First-principles data

Within r2SCAN+rVV10, OsAl2 in I4/mmm is found to have a V/N of 13.7 Å^3/atom.
Within PBEsol, CoNi2Si4 in R-3m is found to have a density of states within about 0.2 eV of the Fermi energy of 0.387 states/eV per atom.
NbWB4 in R3m, No. 160 (1/1 superlattice) was studied in PBEsol+DMFT, where its largest long-lived d-shell local moment in the paramagnetic state equals 0.000 μB, its largest unscreened (instantaneous) d-shell local moment equals 1.677 μB and its quasiparticle mass renormalization equals 1.030.
ScZrRu2 in P4/mmm, No. 123 was studied in MACE-MPA-0 (machine-learned potential), where its bulk modulus equals 158 GPa.
Within r2SCAN, the (101) surface of Ta4VMn5 in P4/mmm (11.7 Å film) is found to have a WF of 3.87 eV.
CsTi2OTe2 in P4/mmm, No. 123 was studied in PBEsol, where its V/N equals 24.1 Å^3/atom.
LaPd5 deposited on AlGaAs2(110) was studied in r2SCAN, where its specific interfacial energy equals 0.03 J m-2.
NiGaS2 in I212121 was studied in r2SCAN (remark: without LO-TO splitting), where its highest optical phonon frequency at Γ equals 370 cm-1.
Within HSE06, aluminum nitride in Fm-3m, No. 225 ((110) in-plane biaxial strain of -3%, no out-of-plane cell relaxation) is found to have a calculated lowest direct bandgap of 7.993 eV. Measurements on AlN (F-43m) find a smallest direct gap of 5.93 eV (film, spectroscopic ellipsometry).
Ta5Mo3 in P4/mmm, No. 123 was studied in r2SCAN (remark: metallic, and in good metals electrons carry most of the heat), where its electronic part of the thermal conductivity at 300 K derived from the electrical resistivity via the W–F law equals 63 W m⁻¹ K⁻¹, its ratio of bulk modulus to shear modulus equals 3.72, its longitudinal wave velocity equals 4.60 km/s, its vt equals 2.05 km/s, its mean sound speed equals 2.31 km/s, its Debye temperature equals 268 K and its amorphous limit of the lattice thermal conductivity equals 0.73 W m⁻¹ K⁻¹.
Within PET-OMAD-S (machine-learned potential), NaGaSe2S in Cm is found to have a lowest zone-center optical phonon frequency (negative if imaginary) of -202.9 cm-1.
Si0.51Y0.25Al0.24OxNy glass (N/(N+O) = 0.46) was studied in r2SCAN with HSE06's shift (remark: a learned potential made the glass), where its calculated Tauc-plot optical bandgap equals 4.79 eV and its refractive index at a wavelength of 633 nm equals 1.920.